Calculated properties

* Sc2Ag (Cmcm): r²SCAN nearest-neighbour bond length d(Sc–Ag) 2.89 Å
* SrCu2Al3 (Cmcm): r²SCAN imaginary part of the interband dielectric function at 0.5 eV 36, imaginary part of the interband dielectric function at 0.75 eV 22, imaginary part of the interband dielectric function at 1 eV 26, imaginary part of the interband dielectric function at 1.25 eV 34, imaginary part of the interband dielectric function at 1.5 eV 32, imaginary part of the interband dielectric function at 2 eV 26
* YBiO2S (P3m1): r²SCAN E_above_hull 61 meV atom⁻¹, atomization energy per atom 5.25 eV per atom, density 6.88 g/cc, energy of formation including the spin-orbit interaction -2.152 eV per atom
* V4O7 (P-1): HSE computed lowest direct bandgap 1.65 eV [expt.: band gap = 0.15 eV]
* TaW2Mo (Immm), at a pressure of 4 GPa: r²SCAN average DOS within approximately ±0.2 eV of the Fermi level 0.365 states/eV per atom, Fermi-surface average of vF 8.055 10⁵ m/s
* Sr2SbI (R-3m), temperature: 300: Boltzmann equation in r²SCAN+rVV10 r2SCAN BTE lattice thermal conductivity at room temperature, averaged over x, y and z 1.22 W/(m K), smallest principal value of the lattice thermal conductivity tensor at room temperature from the Boltzmann transport equation with r²SCAN 1.02 W/(m K), anisotropy factor κ_lat(max)/κ_lat(min) at room temperature from the BTE with the r2SCAN meta-GGA 1.30, average phonon broadening relative to mode frequency at room temperature from the BTE with the r2SCAN functional 2.75 %, r2SCAN BTE coherent share of κ_lat at room temperature 5.45 %
* NiSnF6 (R-3): r²SCAN+U thermal expansion coefficient along the a axis at room temperature 35.0 ×10⁻⁶ K⁻¹, thermal expansion coefficient along the b axis at room temperature 35.0 ×10⁻⁶ K⁻¹, lattice thermal expansion coefficient (1/c)(dc/dT) at room temperature 0.5 ×10⁻⁶ K⁻¹
* ordered PbHf0.5Zr0.5O3 (Fm-3m): r²SCAN volume per atom 14 Å³/atom
* Cu2SiSe3 (Cmc21): r²SCAN ΔHf -0.3 eV per atom
* CoPdZn2 (P4/mmm): r²SCAN magnetisation μ0M 0.34 T, Fermi-level spin polarization 16 %
* SrHfTeO6 (P-31c): r²SCAN shifted to the HSE06 gap n∞ 1.82, clamped-ion dielectric permittivity ε(∞) 3.30, real part of the complex refractive index at 589 nm 1.84, static electronic birefringence 0.085, double refraction for 589 nm light 0.092, Abbe no. 46
* CdMnS2 (Pmm2): optB88-vdW+U (remark: not the ground state) magnetic moment 1.2 μB per atom
* MnAlCl6 (C2): r²SCAN+U+rVV10 shifted to the HSE06 gap refractive index (589 nm, 36° from c) 1.97, refractive index at 589 nm for light polarized along b 2.07, refractive index at 589 nm in a direction 20° from the a axis 2.36
* CaZnCu (P4/nmm): r²SCAN average DOS within approximately ±0.2 eV of the Fermi level 0.479 states/eV per atom, direction-averaged Drude plasma frequency 5.654 eV, in-plane Drude plasma frequency 6.464 eV, Drude ħω_p (c-axis component) 3.515 eV, direction-averaged ρλ 11.51 10⁻¹⁶ Ω m², ρλ figure of merit for basal-plane transport 9.062 10⁻¹⁶ Ω m²
* Y2HfRh3 (P-3m1): r²SCAN bulk modulus B0 136 GPa
* Y3Ta3OsIr4PtSb6 (P-62m), (10-12) slab: r²SCAN work function φ 3.8 eV
* C6H18N8O6S2 (P-1): r²SCAN+rVV10 computed lowest direct bandgap 3.31 eV
* RuPt3 (Cmmm): r²SCAN density 19.20 g/cc, average nearest-neighbour interatomic distance 2.750 Å, lattice parameter a 5.508 Å, cell length b 7.836 Å, unit-cell parameter c 2.750 Å, average of the 12 shortest interatomic distances from the Pt site 2.758 Å
* K3NaTh2O6 (C2/c): r²SCAN square root of the per-axis mean-square displacement (MSD) of K at 0 K 0.061 Å, square root of the per-axis mean-square displacement (MSD) of Na at 0 K 0.072 Å, square root of the per-axis mean-square displacement (MSD) of Th at 0 K 0.029 Å, square root of the per-axis mean-square displacement (MSD) of O at 0 K 0.062 Å
* La6PdCu (I4/mmm): r²SCAN Drude plasma energy ħΩ_p 2.81 eV, rms electron group velocity at EF 2.94 ×10⁵ m/s, ρ·λ 20.4 ×10⁻¹⁶ Ω m², lowest plasma frequency ωp 1.42 eV, plasma frequency along the direction where it is highest 3.29 eV, resistivity × MFP along the best axis 15.3 ×10⁻¹⁶ Ω m²
* Na3P (P213): r²SCAN volume per atom 21 Å³/atom [expt.: Na3P (P63/mmc): volume = 23.32 Å³/atom (165 K, diffraction)]
* CaCoC2 (Amm2): r²SCAN ΔHf -0.1 eV per atom
* BaSrAg2Sb2 (P-3m1): r²SCAN density 6.279 g/cc, average nearest-neighbour interatomic distance 3.040 Å, lattice parameter a 4.821 Å, unit-cell parameter c 8.990 Å, average of the 3 shortest interatomic distances from the Sb site 2.785 Å
* Cs3In2I5Br2 (I4/mmm): r²SCAN+rVV10 density of states at the Fermi level 0.15 per eV per atom
* BiSc5Se4 (Immm): r²SCAN Bi-site Vzz -15.1 ×10²¹ V/m², EFG asymmetry parameter η at the Bi site 0.36, abs(CQ) for Bi 154 MHz, max. NQR freq. (Bi) 25.3 MHz
* tetragonal CuMnAs(100)/MAX-phase Zr2InN(0001): r²SCAN+rVV10 interface separation energy 3.34 J m-2, shortest film–substrate distance 2.64 Å, work function difference (CuMnAs minus Zr2InN) -0.490 eV
* Cs2SCl4 (I4/mmm): r²SCAN+rVV10 Cs-site Vzz -5.16 ×10²¹ V/m², EFG asymmetry parameter η at the Cs site 0.00, abs(CQ) for Cs 0.428 MHz, max. NQR freq. (Cs) 0.092 MHz, S-site Vzz -49.3 ×10²¹ V/m², EFG asymmetry parameter η at the S site 0.00
* Si0.91Ca0.09O0.728N0.788 glass: r²SCAN (remark: a learned potential made the glass) static relative permittivity εr 7.528
* Na6TlF12 (R-3): r²SCAN shifted to the HSE06 gap n∞ 1.47, clamped-ion dielectric permittivity ε(∞) 2.15, real part of the complex refractive index at 589 nm 1.50, static electronic birefringence 0.055, double refraction for 589 nm light 0.060, Abbe no. 16
* MgGa2Se4 (R-3m): r²SCAN and r²SCAN+rVV10 clamped-ion dielectric permittivity ε(∞) 6.31, ionic part of the relative permittivity 3.26, refractive index 2.51, birefringence magnitude 0.080, reflectivity below the band gap 0.185, high-frequency polarizability α∞ 25.6 Å³ per formula unit [expt.: MgGa2Se4 (I-4): size of the birefringence = 0.048 (at 546 nm, polarizing microscope with Berek compensator)]
* Ir3Bi2S2 (C2/m): r²SCAN average partial charge on iridium by Bader partitioning -0.22 e, average partial charge on bismuth by Bader partitioning 0.84 e, average partial charge on sulfur by Bader partitioning -0.51 e
* Cd4SnS5 (I4/mmm): r²SCAN average DOS within approximately ±0.2 eV of the Fermi level 0.085 states/eV per atom